CoRh<sub>2</sub>Pt<sub>6</sub> in #12 / r2SCAN / resistivity times mean free path along worst axis 15.9 ×10⁻¹⁶ Ω m²
C10HgMn2O10 in P-1, +4.5% biaxial strain in the (010) plane / G0W0+BSE / binding energy of the lowest direct exciton 1.194 eV / energy of the lowest bright exciton 3.736 eV / refractive index at 589 nm with excitons 1.992
Rb<sub>2</sub>BaZn<sub>2</sub>S<sub>4</sub> in #12 / r2SCAN+rVV10 / energy above hull 45 meV/atom / cohesive energy 3.60 eV/atom / density 3.73 g/cm³
RbMnRuCl6 in P312 / r2SCAN+U+rVV10 / effective density of valence states at 300 K 4.5e+20 per cm³ / distance to the next valence band of its spin 0.01 eV / distance to the valence top of the other spin 0.36 eV
Zr<sub>4</sub>AgCu in #123 / r2SCAN / formation energy -0.12 eV/atom
Ti<sub>4</sub>GeN<sub>2</sub> in #63, [100] axis strained uniaxially by -1.5% / r2SCAN / volume 12.3 Å³/atom
Sm-type terbium metal / r2SCAN / bulk modulus 39 GPa; vs experiment: Tb (P63/mmc): bulk modulus = 38.7 GPa (CRC handbook value)
CoNi<sub>2</sub>Al<sub>3</sub> in #164 / WC / density of states within about 0.2 eV of the Fermi level 0.645 states/eV per atom
Ag on amorphous HfSiO4 / r2SCAN with HSE06 band edges (remark: a learned potential made the glass; doubtful) / hole barrier 4.61 eV
ZrGeS₃Te in P3m1, No. 156 / rVV10 / formation energy -0.74 eV/atom
Sc<sub>2</sub>Bi<sub>3</sub>Sb<sub>3</sub>S<sub>12</sub> in #146 / SOGGA / mean electron effective mass 0.58 m_e
MgFeCrO<sub>4</sub> in #91 / r2SCANh / largest atomic moment 3.78 μB / magnetisation 0.33 T / lead of parallel spins over the best other order -126 meV per magnetic atom
RbCdZrF<sub>7</sub> in #63, electron carriers / r2SCAN+SOC / Seebeck coefficient at 900 K (doping 1e+18 per cm³) -577 μV/K / Seebeck coefficient at 900 K (doping 1e+19 per cm³) -379 μV/K / Seebeck coefficient at 900 K (doping 1e+20 per cm³) -191 μV/K / Seebeck coefficient at 900 K (doping 1e+21 per cm³) -47 μV/K
wurtzite aluminum nitride, migration of the Zr<sub>Al</sub>–V<sub>Al</sub> pair, 2- charge state / HSE06 (remark: this method missed its lab check) / migration barrier (in all three dimensions) 2.99 eV
BiCo<sub>2</sub>O<sub>6</sub> in #162 / r2SCAN+U / states at Fermi level with spin-orbit coupling 0.57 per eV per atom
La<sub>3</sub>AuIn<sub>3</sub>Ge<sub>2</sub> in #189 / r2SCAN / electrons per atom (filled shells, La 5d) 2.2 / band centre from the Fermi level (filled shells, La 5d) -2.36 eV / electrons per atom (filled shells, La 4f) 0.2 / band centre from the Fermi level (filled shells, La 4f) -1.75 eV / electrons per atom (filled shells, Au 5d) 9.5 / band centre from the Fermi level (filled shells, Au 5d) -5.27 eV
ordered Ga<sub>0.75</sub>Al<sub>0.25</sub>N in #215, N vacancy, in the growth environment that most promotes this defect / r2SCAN with HSE06 band edges / formation energy with Fermi level at valence band top (charge +3) -0.83 eV / formation energy with Fermi level at valence band top (charge +2) -0.41 eV / formation energy with Fermi level at valence band top (charge +1) 0.13 eV / formation energy with Fermi level at valence band top (charge 0) 3.33 eV / formation energy with Fermi level at valence band top (charge -1) 6.88 eV / formation energy with Fermi level at valence band top (charge -2) 11.31 eV
Pd3Ag3Au2 in Pmmm / r2SCAN / states at the Fermi level 0.32 per eV per atom
BiMn<sub>2</sub>I<sub>8</sub> in #12 / r2SCAN+U+rVV10 / sizes of spin moments (with spin-orbit coupling, Mn) 4.46 μB
AgBiSCl<sub>2</sub> in #63 / r2SCAN / electron density of states mass 0.66 m_e / effective density of conduction states at 300 K 1.3e+19 per cm³ / distance to the next conduction band 0.72 eV / hole mass 1.1 m_e / hole density of states mass 1.4 m_e / effective density of valence states at 300 K 4.2e+19 per cm³
Hg<sub>2</sub>Cd<sub>2</sub>ZnTe<sub>5</sub> in #119, T = 300 K / r2SCAN+rVV10 / median free path (heat carriers) 7.3 nm / median speed (heat carriers) 1.2 km/s / median lifetime (heat carriers) 6.5 ps
Zn(0001) on WB(112) (α-MoB structure) / r2SCAN+rVV10 / work of separation 1.90 J/m² / work of adhesion (at most twice the metal's surface energy) 1.15 J/m² / contact angle 0 degrees / spacing 2.03 Å
Y4SbAsSe2 in P2/m / r2SCAN+rVV10 / formation energy -1.85 eV/atom
Cd<sub>3</sub>Al<sub>3</sub>Bi<sub>3</sub>SeS<sub>2</sub> in #8 / PBEsol / bulk modulus 47 GPa
ZrInAl<sub>2</sub> in #119 / HSE06 / lowest optical phonon at the zone centre (negative if imaginary) 131.7 cm⁻¹
ZnSCl2 in C2 / HSE06 / computed least direct gap 4.17 eV
C14H12CdN8S2 in P-1 / r2SCAN+rVV10 / field gradient Vzz (Cd) 9.21 ×10²¹ V/m² / field gradient's asymmetry (Cd) 0.41 / field gradient Vzz (S) 21.2 ×10²¹ V/m² / field gradient's asymmetry (S) 0.24 / quadrupole coupling size (S) 35.6 MHz / highest NQR line (S) 18.0 MHz
ScPd6Zn5 in Cmmm / r2SCAN / field gradient Vzz (Sc) -1.19 ×10²¹ V/m² / field gradient's asymmetry (Sc) 0.48 / quadrupole coupling size (Sc) 6.36 MHz / highest NQR line (Sc) 1.33 MHz
hexagonal NaO(10-10)/cubic SrO(100) interface / r2SCAN+rVV10 with HSE06 band edges / valence offset (film less substrate) 0.01 eV / conduction offset (film less substrate) -0.79 eV
VPS3 in C2/m, double counting: following, kelvin: 600 / r2SCAN+DMFT at 600 K / magnetic ions' share of the states at the poorer edge of the gap by DMFT, taken as 0 if there is no gap or a wide band sets it 56 %
Mg3FeO4 in Fmmm / r2SCAN+U / formation energy -2.63 eV/atom
Be2SnSiP4 in I-4 / r2SCAN / gap slope with pressure -17.4 meV/GPa / computed gap slope with log volume 1.53 eV / computed least direct gap slope with log volume 2.12 eV / hydrostatic bulk modulus 88.1 GPa